{"compound": "LaOI", "space_group": "P4/nmm", "lab value": "volume 26.12 Å³/atom (diffraction)", "method": "rev-vdW-DF2", "volume [Å^3/atom]": 26.2}
{"compound": "Ni4P3S5", "space_group": "R3", "method": "r²SCAN", "computed energy gap [eV]": 0.00}
{"compound": "Cs2UI4Br2", "space_group": "I4/mmm", "method": "r2SCAN+rVV10", "formation energy [eV per atom]": -1.58}
{"compound": "Janus SnSSe", "space_group": "P3m1", "system": "sheet, 2 layers", "lab value": "SnSSe (alloy, P-3m1): band gap 1.59 eV (nanostructure, diffuse reflectance)", "method": "HSE06@PBE", "computed energy gap [eV]": 1.45}